* manganese(II) aluminate (MnAl<sub>2</sub>O<sub>4</sub>) in Imma, No. 74: r2SCAN+U modulus of rigidity (G) 105 GPa, Young's modulus 270 GPa, Poisson's ratio σ 0.28, crystallographic density D<sub>x</sub> 4.16 g/cm^3, B 205 GPa, universal anisotropy index (5G_V/G<sub>R</sub> + K<sub>V</sub>/K<sub>R</sub> − 6) 0.28; vs expt.: MnAl2O4 (Fd-3m): shear modulus = 88.7 GPa (single crystal, Brillouin scattering), bulk modulus = 200 GPa (single crystal, Brillouin scattering); MnAl2O4 (spinel, Fd-3m): density = 4.12 g/cm³ (powder, 293 K, pycnometry)
* Ca<sub>2</sub>MgReN<sub>4</sub> in Pmn2<sub>1</sub>, No. 31: r2SCAN shifted to the HSE06 gap n(0) 2.88, ion-clamped dielectric constant 8.30, refractive index at a wavelength of 589 nm 2.17, birefringence in the long-wavelength limit 0.279, birefringence at 589 nm 0.278, E<sub>onset</sub> (direct absorption, α = 1/μm) 0.98 eV
* RuFeO3 in R3c: r2SCAN meta-GGA computed bandgap 0.00 eV
* LaIrSi in P2<sub>1</sub>3, No. 198: r2SCAN meta-GGA color coordinate L* 76, a* value 0.00, CIE 1976 b* coordinate 3, CIE 1976 a,b chroma 3